Simulation summary

orthorhombic I3OP in No. 31 by MVS => hole mass (harmonic mean over directions) 1.376 m_e
tetragonal CGaLa2Ni in No. 123 by HSE06 hybrid DFT (remark: doubtful: a missing or small moment may come from starting with too little spin, or none) => density of states within about 0.2 eV of the Fermi level 0.641 states/eV per atom
trigonal InS3Sn (21-30) in No. 162 by r2SCAN+rVV10 => surface energy 0.33 J/m²
orthorhombic Cu2NaO2 in No. 62 by HSE06 hybrid DFT => sizes of the largest moments within atomic spheres (Cu) 0.69 μB, sizes of the largest moments within atomic spheres (O) 0.15 μB; vs lab value: ordered moment 0.64 μB (isostructural to LiCu2O2, for Cu, quoted from earlier work)
crystalline Hf3YC4 on amorphous ZrO2 with 2 O/nm² between them by r2SCAN meta-GGA (remark: a learned potential made the glass) => work function of the parted electrode 4.415 eV, unrelaxed work of separation 4.154 J/m²
tetragonal GaTaY in No. 129 by PET-MAD-S 1.6 (machine-learned potential) => elastic constant C11 98.11 GPa, elastic constant C12 109.1 GPa, elastic constant C13 30.98 GPa, elastic constant C33 81.69 GPa, elastic constant C44 38.06 GPa
FrCmCl4 in P-1 by HSE06 hybrid DFT => theoretical band gap 5.90 eV
orthorhombic NbNiSi (112) in No. 62, no spin by r2SCAN meta-GGA => surface energy 2.46 J/m²
monoclinic Mg2O8V3 in No. 12 by r2SCAN+U => distance to the next valence band of its spin 0.05 eV
tetragonal AlAu5Sr2 in No. 107 by r2SCAN meta-GGA => mean Bader basin volume (Sr) 19.6 Å³, mean Bader basin volume (Au) 30.6 Å³, mean Bader basin volume (Al) 7.6 Å³
tetragonal As2Ni7Sb2V in No. 139 by r2SCAN + SOC => spin magnetisation 0.05 T
tetragonal In3ZnZr2 in No. 119 by r2SCAN+rVV10 => volume 20.6 Å³ per atom
Pa-3 PdAs2(111) on R-3 Zn2SiO4(21-31) by r2SCAN+rVV10 => shortest distance across 1.85 Å, interface dipole -0.57 eV
rhombohedral Ba3BiO8Sb in No. 160, no spin by r2SCANh => theoretical band gap 3.13 eV
Ga2Sc3N5 in C2/m by PET-MAD-S 1.6 (machine-learned potential) => lowest optical phonon at the zone centre (negative if imaginary) 59.28 cm⁻¹
orthorhombic GaLaNNi2 in No. 63 by r2SCAN meta-GGA => absorption of a small sphere in water (400 to 700 nm) 23 μm²/μm³, absorption of a small sphere in water (700 to 1350 nm) 5.6 μm²/μm³
α-zinc diphosphide in No. 96 by r2SCAN + SOC => undoped conductivity over relaxation time (a, 900 K) 0.00041 ×10¹⁸ per Ω m s
tetragonal La2Ni3Si4Zn in No. 115 by r2SCAN with the coupling to phonons => Sommerfeld coefficient γ in r2SCAN, with any correction for spin-orbit coupling 12.59 mJ/(mol K²)
hexagonal AlNNbTi in No. 187 by r2SCAN meta-GGA => formation energy -1.08 eV per atom
tetragonal ordered MgTe0.8S0.2 in No. 119 by the RPA on formation and cohesion (on r2SCAN's orbitals) => cohesive energy by the RPA 3.05 eV per atom, formation energy by the RPA -1.20 eV per atom
monoclinic CsRbSSe2Ti in No. 12 by r2SCAN+rVV10 => field gradient Vzz (S) 2.63 ×10²¹ V/m², field gradient's asymmetry (S) 0.46, quadrupole coupling size (S) 4.42 MHz, highest NQR line (S) 2.28 MHz
Ba3In2As3P in C2, at 3 GPa by HISS => theoretical smallest direct gap 1.790 eV
hexagonal GePd3Si2Ti3 in No. 189 by HSE06 hybrid DFT => theoretical band gap 0.00 eV
W3NbSi8 in Cmmm by rev-vdW-DF2 => theoretical band gap 0.00 eV